First-principles data

r²SCAN+U run on K3ZnNi2F9 in P-3m1 finished: effective mass of electrons in the (001) plane = 3.4 mₑ, me* along c = 7.4 mₑ
r²SCAN shifted to the HSE06 gap run on RuSi4P4 in P1 finished: calculated absorption onset energy minus bandgap = 0.31 eV, direct-transition absorption onset at α = 10 × 10⁴ cm⁻¹ = 2.84 eV, optical absorption coefficient for vertical transitions at a wavelength of 589 nm = 0.00 per μm, ideal solar cell efficiency for a 0.5 μm thick absorber with direct absorption only = 10.4 %
r²SCAN run on ε-Ag3Sn in Pmmn, (001) surface, ending in AgSn over 2 Ag finished: directionally averaged tensile surface stress = 1.1 N/m
HSE run on Na₃Ba₂NpO₆ in No. 12 finished: calculated Eg = 2.98 eV
r²SCAN+rVV10 run on Cs₂PtBr₄ in No. 123 finished: mean atomic volume = 40.3 Å3/atom
rVV10 run on Nb₃Se₂ in No. 139 finished: electronic DOS in a window of about ±0.2 eV centered on the Fermi energy = 0.454 states/eV per atom
r²SCAN+rVV10 run on diindium trisulfide in No. 169 finished: effective mass of electrons in the (001) plane = 0.23 mₑ, me* along c = 0.25 mₑ
HSE run on BiFeO₄ in No. 65 finished: calculated smallest direct gap = 1.26 eV, calculated band gap including spin-orbit coupling = 1.29 eV
r²SCAN run on Ni3Te2Se4 in C2/m, (100) surface, ending in Te over Ni finished: directionally averaged tensile surface stress = 2.1 N/m
r²SCAN+SOC run on Cd₄BeS₅ in No. 82 finished: spin-orbit split-off energy = 0.055 eV, spin splitting of the valence band = 0.00 meV, spin-splitting energy ΔE (CB) = 0.00 meV
r²SCAN+rVV10 run on C₁₄H₁₃ClN₂PdS in No. 2 finished: conduction-band effective mass = 12.00 mₑ
PBEsol+DMFT at 600 K with a fixed double counting run on Fe₅Sn in No. 164, double counting: fixed, bands: pbesol, kelvin: 600 finished: percentage of magnetic-ion-derived states at the poorer edge of the DMFT gap Eg, reported as 0 if Eg is zero or set by a wide band = 0.00 %, DMFT lasting moment m averaged over the Fe sites = 1.85 Bohr magnetons
r²SCAN with HSE06 band edges run on BaSrZn₂O₂Se₂ in No. 156, K_Ba, at the defect's most favorable μ limit (remark: further charges may be stable) finished: defect formation energy ΔHD,q (q = 0, EF = EV) = 1.57 eV, defect formation energy ΔHD,q (q = -1, EF = EV) = 2.03 eV
r²SCAN run on Ni6ZnGa8 in Pm-3m finished: magnetic moment = 0.00 μ_B/atom
r²SCAN run on tetragonal spinel lithium zinc niobate (remark: signs depend on the cell's orientation) finished: piezoelectric modulus e14 = -0.12 C m⁻²
r²SCAN+rVV10, against HSE06's band edges run on Zn2AsI in I-42d, Li on Zn's site finished: acceptor ionization energy ΔEA from the valence band edge = 0.70 eV, distance of the deepest charge transition level from the closer band edge = 0.70 eV, photon energy at the acceptor emission maximum = 1.12 eV, classical carrier capture barrier ΔEb = 0.66 eV
HSE run on UHIBr in No. 160 finished: calculated Eg = 2.17 eV
r²SCAN run on BeHg₆ in No. 148 finished: ρ = 12.19 g/cm^3, formation energy ΔEcp relative to the most competing phases = 141 meV atom⁻¹, cohesive energy Ec = 0.80 eV atom⁻¹, Fermi-level density of states = 0.32 per eV per atom
r²SCAN+rVV10 run on Ca3SbN in P63/mmc finished: magnetic moment = 0.00 μ_B/atom
r²SCAN run on Ce6Mg23Sn in Fm-3m, 119Sn Mössbauer spectrum finished: isomer shift (IS) at the Sn site relative to CaSnO₃ or SnO₂ = 2.05 mm/s, tin quadrupole splitting Δ = -0.01 mm/s, EFG tensor eigenvalue Vzz for Sn = 0.082 ×10²¹ V/m², ηQ(Sn) = 0.12
r²SCAN run on Y₂Pt₆Si in No. 12 finished: spectral width of the indefinite-permittivity range = 0.00 eV, mean imaginary dielectric constant ε₂ due to interband transitions at wavelengths of 800 to 2500 nm = 36
r²SCAN run on RuAl₃ in No. 139, (112) surface plane finished: vacuum work function = 4.46 eV
r²SCAN+rVV10 shifted to the HSE06 gap run on CrPSe₃S in No. 12 finished: static index of refraction (electronic only) = 2.84, high-frequency dielectric constant = 8.09, refractive index at 589 nm = 3.38, long-wavelength Δn = 0.486, birefringence at 589 nm = 0.906, direct-transition absorption onset at α = 1 × 10⁴ cm⁻¹ = 1.80 eV
r²SCAN run on Y2CuGa2Ge in P-6m2 finished: calculated Eg = 0.00 eV
r²SCAN run on Cu2Al2Se3S in C2 finished: energy above the convex hull = 4 meV atom⁻¹, cohesive energy Ec = 3.99 eV atom⁻¹, ρ = 4.50 g/cm^3
HISS run on SnSiP₂ in No. 122 finished: calculated Eg = 0.00 eV
r²SCAN with HSE06 band edges run on BaZr4(PO4)6 in R-3, Ba on Zr's site, site 6c at 0 0 0.15 (remark: further charges may be stable) finished: N_unpaired (q = -1) = 1, N_unpaired (q = -2) = 0.00
r²SCAN run on Y₂VO₄(PO₄) in No. 119 finished: formation energy per atom = -3.30 eV atom⁻¹
r²SCAN run on Bi(SO₄)F in No. 62 finished: effective electron mass in the b direction = 0.91 mₑ, me* along c = 1.1 mₑ, electron effective mass along the a axis = 3.6 mₑ
r²SCAN run on AgGaS2 in Fd-3m finished: mean atomic volume = 17.6 Å3/atom [experiment: AgGaS2 (I-42d): volume = 21.30 Å³/atom (diffraction)]
r²SCAN+rVV10 with HSE06 band edges run on SnSe2 on In2Se3-oct finished: conduction band lineup (top layer measured from the bottom layer) = 0.321 eV
r²SCAN run on Y6ZnSn2 in P-62m finished: Y 4d projected DOS at the Fermi level (states/eV per Y atom) = 0.66, Zn 3d projected DOS at the Fermi level (states/eV per Zn atom) = 0.012, Sn 5s projected DOS at the Fermi level (states/eV per Sn atom) = 0.006, Sn 5p projected DOS at the Fermi level (states/eV per Sn atom) = 0.12